Simulation summary

Formula & Symmetry & System & Functional & Result & measured \\
\hline
Mo1 Pt1 & Pmma & - & PBEsol+DMFT & Sommerfeld parameter γ 3.800 mJ/(mol K²) & - \\
Ir1 Rh1 & R$\bar{3}$m & - & PBEsol+DMFT & Sommerfeld parameter γ 6.218 mJ/(mol K²) & - \\
La2 Ru2 Si1 & C2/c & - & r²SCAN & energy above the convex hull 82 meV per atom; cohesive energy E$_{c}$ 5.56 eV atom⁻¹; density of states at the Fermi level 0.60 per eV per atom; γ$_{band}$ 7.10 mJ/(mol K²); D$_{calc}$ 7.81 g/cm^3 & - \\
NiSe2 & P-3m1 & -1.2% biaxial strain in the (0001) plane & PBEsol+DMFT & Sommerfeld parameter γ 3.585 mJ/(mol K²) & unstrained NiSe2 (Pa-3): Sommerfeld coefficient 8.49 mJ/(mol K²) (by heat capacity) \\
La3Pd3Ge & Imm2 & - & r²SCAN & energy above the convex hull 37 meV per atom; cohesive energy E$_{c}$ 4.88 eV atom⁻¹; density of states at the Fermi level 0.53 per eV per atom; γ$_{band}$ 8.75 mJ/(mol K²); D$_{calc}$ 7.73 g/cm^3 & - \\
Cr1 V1 W6 & Pmmn & 2 + 2 superlattice & PBEsol+DMFT & Sommerfeld parameter γ 10.352 mJ/(mol K²) & - \\
Ni1 S1 Te1 & P3m1 & - & r2SCAN+rVV10 & energy above the convex hull 80 meV per atom; cohesive energy E$_{c}$ 3.77 eV atom⁻¹; density of states at the Fermi level 0.39 per eV per atom; γ$_{band}$ 2.76 mJ/(mol K²); D$_{calc}$ 6.52 g/cm^3; ΔH$_{f}$ (incl. SOC) -0.275 eV atom⁻¹ & - \\
L12 Pd3Sn & Pm-3m & - & GGA-PBEsol & mean coefficient of linear thermal expansion at T = 300 K 12.03 ×10⁻⁶ K⁻¹; average Grüneisen parameter at 300 K 2.551; heat capacity C$_{p}$ at 300 K 98.76 J/(mol K); S at 298.15 K 151.20 J/(mol K) & linear thermal expansion coefficient 12.8 10⁻⁶/K (293 K) \\
N1 Nb1 Zr3 & Pm$\bar{3}$m & - & PBEsol+DMFT & Sommerfeld parameter γ 7.710 mJ/(mol K²) & - \\
Cs1 F2 O2 P1 & Pnma & - & r²SCAN & S$_{vib}$(50 K) 43.2 J/(mol K); S$_{vib}$(100 K) 87.6 J/(mol K); S$_{vib}$(200 K) 145.2 J/(mol K); S$_{vib}$(298 K) 186.0 J/(mol K); S$_{vib}$(600 K) 271.8 J/(mol K); S$_{vib}$(1000 K) 342.6 J/(mol K) & - \\
Ca6 N2 Te3 & R$\bar{3}$c & - & r2SCAN+rVV10 & constant-volume heat capacity at 50 K 76 J/(mol K); constant-volume heat capacity at 100 K 158 J/(mol K); constant-volume heat capacity at 200 K 227 J/(mol K); constant-volume heat capacity at 298 K 250 J/(mol K); constant-volume heat capacity at 600 K 267 J/(mol K); constant-volume heat capacity at 1000 K 272 J/(mol K) & - \\
Ca3 Mg9 Zn2 & Immm & - & r²SCAN & energy above the convex hull 83 meV per atom; cohesive energy E$_{c}$ 1.80 eV atom⁻¹; density of states at the Fermi level 0.55 per eV per atom; γ$_{band}$ 18.1 mJ/(mol K²); D$_{calc}$ 2.22 g/cm^3 & - \\
Hf1 Mn1 S5 Sr2 & Cmc2$_{1}$ & - & r²SCAN & S$_{vib}$(50 K) 35.1 J/(mol K); S$_{vib}$(100 K) 102.6 J/(mol K); S$_{vib}$(200 K) 216.0 J/(mol K); S$_{vib}$(298 K) 296.1 J/(mol K); S$_{vib}$(600 K) 446.4 J/(mol K); S$_{vib}$(1000 K) 559.8 J/(mol K) & - \\
Y2TiVO6 & P21/c & - & r2SCAN+U & constant-volume heat capacity at 50 K 23 J/(mol K); constant-volume heat capacity at 100 K 72 J/(mol K); constant-volume heat capacity at 200 K 153 J/(mol K); constant-volume heat capacity at 298 K 195 J/(mol K); constant-volume heat capacity at 600 K 233 J/(mol K); constant-volume heat capacity at 1000 K 243 J/(mol K) & - \\
Ir1 Lu6 O12 & R$\bar{3}$ & - & r²SCAN & 300 K volume 12.86 Å3/atom; crystal density (300 K) 9.75 g/cm^3; bulk modulus without zero-point or thermal effects 165 GPa; bulk modulus B at 0 K 161 GPa; bulk modulus B at 300 K 158 GPa; Cp at 300 K 380 J/(mol K) & - \\
Eu4 Na1 S5 & I4/m & - & r2SCAN+rVV10 & energy above the convex hull 0.0 meV per atom; cohesive energy E$_{c}$ 4.92 eV atom⁻¹; density of states at the Fermi level 1.12 per eV per atom; γ$_{band}$ 26.4 mJ/(mol K²); D$_{calc}$ 5.35 g/cm^3 & - \\